DFT results

In3N2Sb (P3m1, #156) | DFT (LDA) | computed band gap: 0.00 eV
Ti-Nb-Cu compound Ti5Nb7Cu2 (P4mm, #99) | DFT-r2SCAN | density: 7.22 g/cm³ | energy above competing phases: 65 meV/atom | cohesive energy: 5.43 eV/atom | states at Fermi level: 1.33 per eV per atom
ordered Zr0.5Ti0.5O2 (001) surface (P2/c, #13), 5.1 Å thick film | DFT-PBE | computed smallest direct gap: 2.954 eV [measured: bulk Zr0.5Ti0.5O2 (alloy, Pbcn): band gap = 3.65 eV (diffuse reflectance at room temperature)]
Ta-Mo-Sn compound Ta7Mo2Sn (P4/nmm, #129), (001) surface | r²SCAN+rVV10 | work function: 4.31 eV
cesium silver gold chloride Cs2AgAuCl6 (I4/mmm, #139) | r²SCAN+rVV10 | bulk modulus: 23 GPa
calcium titanium fluoride CaTiF5 (C2/c, #15) | DFT-r2SCAN | density: 2.91 g/cm³ | energy above competing phases: 2 meV/atom | cohesive energy: 5.50 eV/atom
cerium indium protactinium oxide CeInPaO6 (Cmcm, #63) | r²SCAN+U | volume: 12.8 Å³ per atom
zinc molybdate (Fd-3m, #227) | DFT-r2SCAN | density: 4.76 g/cm³ | cohesive energy: 4.98 eV/atom [measured: ZnMoO4 (P-1): density = 4.34 g/cm³]